crystal  symmetry  theory  remark  formation energy per atom [eV/atom]  experimental value
Ga1 Pt2 Sc2  Immm  r²SCAN  -  -1.15  -
Br6 Ca1 Mn1 Na1  P312  r²SCAN+U+rVV10  -  -1.51  -
I1 In1 S1  Pbca  HSE  -  -0.66  -
C14 NbFe₂  -  r²SCAN  -  -0.03  formation enthalpy -61.4 kJ/mol (C14)
NaMn3Br8  C2/m  r²SCAN+U+rVV10  -  -1.20  -
B1 Cl3 Cs1  Pnnm  r²SCAN+rVV10  -  -1.64  -
Ca3(PO4)2  Amm2  r²SCAN  -  -3.05  Ca3(PO4)2 (β (low-temperature form), R3c): formation enthalpy -984.9 kcal/mol, or -3.285 eV/atom (298 K)
cubic SiAs₂  -  HSEsol  -  -0.03  SiAs2 (Pbam): formation enthalpy -0.03835 eV/atom (298 K, direct synthesis drop calorimetry)
Co5 Ta1 Ti6  Immm  r²SCAN  -  -0.26  -
C1 K1 N1 O1  R3m  r²SCAN  -  -1.07  -
Cl6 Pd1 Ru1  C2/m  r²SCAN+rVV10  -  -0.74  -
H6 Sc1 Y2  Immm  r²SCAN  -  -0.76  -
ScRhTe  F-43m  r²SCANh  -  -1.31  -
Cs4Sc3O6  P-31m  r²SCAN  -  -2.52  -
HfTaSe2Te2  P2/m  rVV10  -  -0.73  -
Al1 Ga3 Sb4  Pm  LDA  doubtful: it includes the strain energy of another functional's geometry  -0.12  -
C2 Hf1 Mo1 W1  R3m  r²SCAN  -  -0.25  -
Co5Ni  P-62m  r²SCAN  -  0.01  -
Fe3 Ge4 Mn1  Cm  r²SCAN  -  0.00  -
C1 Ga6 Hf10  P3̄1m  r²SCAN  -  -0.62  -
As10 Cs10 Mg7 Zn3  P4̄m2  r²SCAN+rVV10  -  -0.76  -
Ag2 Mo2 O11 Se2  C2/c  r²SCAN  -  -1.30  -
Se4 V1 W1  P6̄m2  r²SCAN+rVV10  -  -0.73  -
B6 C1 Li1  Amm2  r²SCAN+rVV10  -  -0.19  -